Simulation summary

With r2SCAN, we obtain for Ti4AlC3 [P63/mmc] an elastic shear modulus of 150 GPa and a Young modulus of 353 GPa.
Calculations on MgSb [Pnma, no. 62] with r2SCAN+rVV10 yield a N(EF) including spin-orbit coupling of 0.20 per eV per atom.
Calculations on CaCuGa2Si [Imm2] with PBEsol yield a bulk modulus K of 80 GPa.
Calculations on Sr3Se2S [P-3m1] (at 600 K) with r2SCAN+rVV10 yield a median phonon MFP for thermal transport of 16 nm, a median group velocity of heat-carrying phonons of 2.2 km s⁻¹ and a median heat-carrier lifetime of 7.1 ps.
With r2SCAN with HSE06 band edges, we obtain for interstitial H in Ca2Sb2O7 [Imma] (remark: further charges may be stable) an unpaired-electron count n_unp at a net charge of +1 of 0.00 and an unpaired-electron count n_unp at a net charge of 0 of 1.
With r2SCAN+rVV10, we obtain for RbTbCdTe3 [Cmcm] a Rb root mean square displacement (1D RMSD) at 298 K of 0.170 angstrom, a Tb root mean square displacement (1D RMSD) at 298 K of 0.117 angstrom, a Cd root mean square displacement (1D RMSD) at 298 K of 0.133 angstrom and a Te root mean square displacement (1D RMSD) at 298 K of 0.119 angstrom.
With r2SCAN, we obtain for the (101) surface of BaAu2Ge2 [I4/mmm] a surface energy σ of 0.7 J m⁻².
With a learned potential, we obtain for a-Ge₁₉Sb₅Se₉.₁Te₆₆.₉ a mass density (ρ) of 5.328 g/cc, an atomic number density of 28.541 atoms/nm³ and a mean coordination number ⟨r⟩ of 2.625.
With HSE06, we obtain for Sc on the Ni site in In₃Ni₂ [P-3m1, no. 164] (5.56% Sc doping) a density of states within about 0.4 eV of the Fermi energy of 0.258 states/eV per atom.
With PBEsol+DMFT at 600 K, we obtain for IrMg₃O₆ [R3, no. 146] (double counting: following, bands: pbesol, kelvin: 600) a DMFT magnetic-ion character of the band-edge states (lesser of the two edge values, 0 if there is no gap or a broad band defines it) of 41 %.
With PBEsol, we obtain for NbBiO₄ [I4₁/a, no. 88] an atomic volume of 13 Å3/atom. In experiments on NbBiO4 (P-1), the volume is 13.55 Å³/atom (diffraction).
Calculations on C₃₆H₃₀O₆ [P-1, no. 2] with r2SCAN+rVV10 yield a n(C 2p) per atom summed over filled states of 2.7, a band center ε_2p − E_VBM of occupied C states of -5.53 eV, a n(H 1s) per atom summed over filled states of 0.7, a band center ε_1s − E_VBM of occupied H states of -6.27 eV, a n(O 2p) per atom summed over filled states of 4.1 and a band center ε_2p − E_VBM of occupied O states of -6.12 eV.
With r2SCAN+rVV10, we obtain for Cs₂AsBr₅ [I4mm, no. 107] an electron effective mass m* of 0.81 m_0.
Calculations on Mg₂PbO₄ [R3m, no. 160] with r2SCAN yield an elastic shear modulus of 56 GPa and a Young modulus of 148 GPa.
Calculations on Co₂Te₃Se [C2/m, no. 12] with r2SCAN+rVV10 yield an interband imaginary permittivity ε″ at 3 eV of 9.0 and an interband imaginary permittivity ε″ at 5 eV of 6.2.
Calculations on SnMnCu₂Te₂Se₂ [C2, no. 5] with r2SCAN+rVV10 yield a magnitude of CQ(Mn) of 12.3 MHz, a highest Mn NQR frequency of 3.35 MHz, a Vzz at the Sn nucleus of -2.76 ×10²¹ V/m², an EFG asymmetry parameter η at the Sn site of 0.70, a Vzz at the Te nucleus of 42.8 ×10²¹ V/m² and an EFG asymmetry parameter η at the Te site of 0.02.
With r2SCAN+U, we obtain for NiTm₂BaO₅ [Pnma, no. 62] a Weiss constant θ without 4f-electron moments of -7.2 K.
Calculations on C₆H₆CuIN₂O [P2₁/c, no. 14] with r2SCAN+rVV10 yield an energy above hull (E_hull) of 186 meV per atom, a crystal binding energy relative to isolated atoms of 4.80 eV atom⁻¹, a calculated density of 2.52 g/cc and a formation energy with SOC of -0.191 eV atom⁻¹.
With r2SCAN+U, we obtain for trirutile Ta₂CoO₆ a shortest Ta–O bond length of 1.97 angstrom and a shortest Co–O bond length of 2.09 angstrom.
Calculations on Ga₂AgZr [P4/mmm, no. 123] ((001) biaxial strain, ε∥ = +3%, ε⊥ = 0) with PET-OMAD-S (machine-learned potential) yield a strain energy of 20.30 meV per atom and an average in-plane normal stress (+ tensile, − compressive) of 5.873 GPa.
With r2SCAN+rVV10, we obtain for NiAl (110)/WSSe monolayer (S side down) a work of separation without relaxation of 0.686 J m⁻², an out-of-plane spacing between the 2D layer and the electrode of 2.424 angstrom, a WF of the contact of 4.868 eV and a vacuum level shift on adding the 2D layer of -0.917 eV.
With HSE06, we obtain for In substituting for Zn (site 2 of 2) in BeZn4S5 [I-4m2] (1 in 20) (remark: doubtful: it includes the strain energy of another functional's geometry) a ΔE_sub of 2.4 eV.
Calculations on Li₂SrO₂ [I4₁/amd, no. 141] with HSE06 yield a lowest zone-centre optic mode frequency (negative when imaginary) of -90.94 cm-1.
Calculations on In₄Pd₂MgSr [Amm2, no. 38] with r2SCAN yield an elastic shear modulus of 28.5 GPa, a Young modulus of 74.9 GPa, a Poisson's ratio ν of 0.31, a calculated density of 7.21 g/cc, a B of 66.9 GPa and a universal anisotropy index A^U of 0.65.